First-principles data

Bi1 O4 Zr1 (space group P-1, #2), electron transport by HSE06 with spin–orbit coupling => highest power factor over relaxation time (300 K) 4.4 ×10¹⁰ W/(m K² s), highest power factor over relaxation time (600 K) 11 ×10¹⁰ W/(m K² s), highest power factor over relaxation time (900 K) 15 ×10¹⁰ W/(m K² s)
β-zirconium monosilicide (space group Cmcm, #63) by r2SCAN with spin–orbit coupling (remark: The undoped crystal's own electrons and holes change the coefficient by 10 μV/K or more up to 10²¹ per cm³ at 300 K, up to 10²¹ at 600 K and up to 10²¹ at 900 K, and the second set's often at heavier doping and lower temperature too. Those values, of which some even have their sign reversed, hang on the overlap, and on giving electrons and holes the same relaxation time. HSE06 gives these bands no gap) => undoped Seebeck coefficient (300 K) -12 μV/K, undoped Seebeck coefficient (600 K) -23 μV/K, undoped Seebeck coefficient (900 K) -32 μV/K
Bi2 In1 Pd7 (space group I4/mmm, #139) by DFT (r2SCAN) => plasma frequency 4.30 eV, rms Fermi velocity 7.05 ×10⁵ m/s, resistivity times mean free path 20.4 ×10⁻¹⁶ Ω m², lowest plasma frequency 3.85 eV, highest plasma frequency 5.07 eV, resistivity times mean free path along best axis 15.5 ×10⁻¹⁶ Ω m²
neodymium dioxymonocyanamide (space group P-3m1, #164), p-type conduction by hybrid DFT (HSE06) => Seebeck coefficient at 600 K (doping 1e+18 per cm³) 803 μV/K, Seebeck coefficient at 600 K (doping 1e+19 per cm³) 605 μV/K, Seebeck coefficient at 600 K (doping 1e+20 per cm³) 407 μV/K, Seebeck coefficient at 600 K (doping 1e+21 per cm³) 213 μV/K
Ag3 Pd2 (space group C2/m, #12) by DFT-PBEsol => bulk modulus 150 GPa
BaPdZn2 (space group Cmcm) by DFT (r2SCAN) => mean Bader basin volume (Ba) 28.9 Å³, mean Bader basin volume (Pd) 23.3 Å³, mean Bader basin volume (Zn) 20.8 Å³
Ag1 Pt3 (space group P-6m2, #187) by hybrid DFT (HSE06) => volume 15.6 Å³ per atom; vs experiment: Ag1 Pt3 (Pm-3m): volume = 14.83 Å³/atom (diffraction)
Sr3NiRhO6 (space group R-3c) by r2SCAN+U => quadrupole coupling size (Ni) 21.3 MHz, highest NQR line (Ni) 10.9 MHz, field gradient Vzz (Rh) -15.2 ×10²¹ V/m², field gradient's asymmetry (Rh) 0.25, field gradient Vzz (O) 6.86 ×10²¹ V/m², field gradient's asymmetry (O) 0.91
Ge3N4(10-10) [P31c] on a Bi2O2Se(103) [I4/mmm] substrate by r2SCAN+rVV10 with HSE06 band edges => valence offset (film less substrate) -0.25 eV
Ca1 Rh1 Si1 (space group P21/c, #14) by DFT (r2SCAN) => unscreened plasma energy of free electrons 2.53 eV, least unscreened plasma energy over polarisations 1.79 eV, lowest plasmon 14.55 eV, plasmonic quality −ε1/ε2 at 633 nm 0.04, sunlight absorbed by an opaque piece 47 %, daylight through a 10 nm film 32 %
Ag2 Hg1 S1 Se3 Si1 (space group Cm, #8) by r2SCAN+rVV10 => volume 24.2 Å³ per atom
B4 Sc1 (space group P4/mbm, #127) by DFT (r2SCAN) => phonon-limited resistivity at 300 K 34.0 μΩ cm
RaPH (space group R3m) by r2SCAN+rVV10 => rms displacement along one axis at 0 K (Ra) 0.038 Å, rms displacement along one axis at 0 K (P) 0.061 Å, rms displacement along one axis at 0 K (H) 0.164 Å
Ag1 Cu7 (space group P-1, #2) by DFT (r2SCAN) => field gradient Vzz (Ag) -0.64 ×10²¹ V/m², field gradient's asymmetry (Ag) 0.94
vanadium oxydifluoride (space group P1, #1) by hybrid DFT (HSE06) => sizes of the largest moments within atomic spheres (V) 0.77 μB, sizes of the largest moments within atomic spheres (O) 0.13 μB
Mg3Sc2Ru (space group P4/mmm) by PBEsol+DMFT => largest lasting moment of a d shell in the paramagnet 0.000 μB, largest instantaneous moment of a d shell 1.438 μB, mass enhancement of the quasiparticles 1.021
Cu3 Ni1 Se4 (space group I-42m, #121) by DFT (r2SCAN) => formation energy -0.21 eV per atom
Ge2 In1 Y2(201) surface (space group P4/mbm, #127) by DFT (r2SCAN) => surface energy 0.91 J/m²
Ge1 Pb1 Te2 (space group R3m, #160), ISPIN = 1 by r2SCAN+rVV10 => formation energy -0.23 eV per atom
Bi2 Ni1 O6 (space group P42/mnm, #136) by hybrid DFT (HSE06) => largest atomic moment 1.72 μB, magnetisation 0.00 T, lead of parallel spins over the best other order -8 meV per magnetic atom
Au1 B6 Ni11 Sr1 (space group Cm, #8) by r2SCAN-L => density of states within about 0.4 eV of the Fermi level 0.491 states/eV per atom
Hg1 S2 Zr1 (space group R-3m, #166) by DFT-PBEsol (remark: without LO-TO splitting) => highest zone-center phonon 334 cm⁻¹
Cs2 F1 N2 (space group C2/m, #12) by r2SCAN+rVV10 => formation energy -1.34 eV per atom
Sb2TeS5 (space group Cmcm), (100) surface by r2SCAN+rVV10 (remark: perhaps lowered by a distortion) => surface energy 0.20 J/m²
B3 N1 O6 Si2 (space group R32, #155) by DFT (r2SCAN) => bulk modulus 34 GPa
Co1 Hf5 Zn4 (space group P4/mmm, #123) by DFT (r2SCAN) => density of states within about 0.2 eV of the Fermi level 0.466 states/eV per atom, shear modulus (Hill average) 35.08 GPa, Young's modulus (Hill average) 96.74 GPa, elastic constant C11 180.0 GPa, elastic constant C12 111.3 GPa, elastic constant C13 114.2 GPa
Rb2KCrF6 (space group Fm-3m) by r2SCAN+U => energy above hull 0.0 meV/atom, density 3.65 g/cm³
Ca3 Pb1 Se4 (space group Cmmm, #65) by hybrid DFT (HSE06) => calculated least direct gap 2.97 eV, calculated band gap with spin-orbit coupling 2.58 eV, calculated least direct gap with spin-orbit coupling 2.58 eV
La2MgZnN (space group P4/mmm), at 4.5 GPa by AM05 => lowest optical phonon at the zone centre (negative if imaginary) 33.51 cm⁻¹
Cu2 Ga3 Sr2 (space group C2/m, #12) by DFT (r2SCAN) => nearest neighbours (Cu–Ga) 2.49 Å, nearest neighbours (Ga–Ga) 2.50 Å, nearest neighbours (Sr–Cu) 3.13 Å
Ba2Ca2BiPO (space group I4mm) by HSE06 with spin–orbit coupling => undoped conductivity over relaxation time (a, 300 K) 0.0014 ×10¹⁸ per Ω m s, undoped conductivity over relaxation time (a, 600 K) 0.14 ×10¹⁸ per Ω m s, undoped conductivity over relaxation time (a, 900 K) 0.77 ×10¹⁸ per Ω m s, undoped conductivity over relaxation time (c, 300 K) 0.00010 ×10¹⁸ per Ω m s, undoped conductivity over relaxation time (c, 600 K) 0.0090 ×10¹⁸ per Ω m s, undoped conductivity over relaxation time (c, 900 K) 0.043 ×10¹⁸ per Ω m s
Cu1 K6 O8 Si2 (space group P-1, #2), neutral silicon vacancy, silicon-rich environment by DFT (r2SCAN) => formation energy 11.95 eV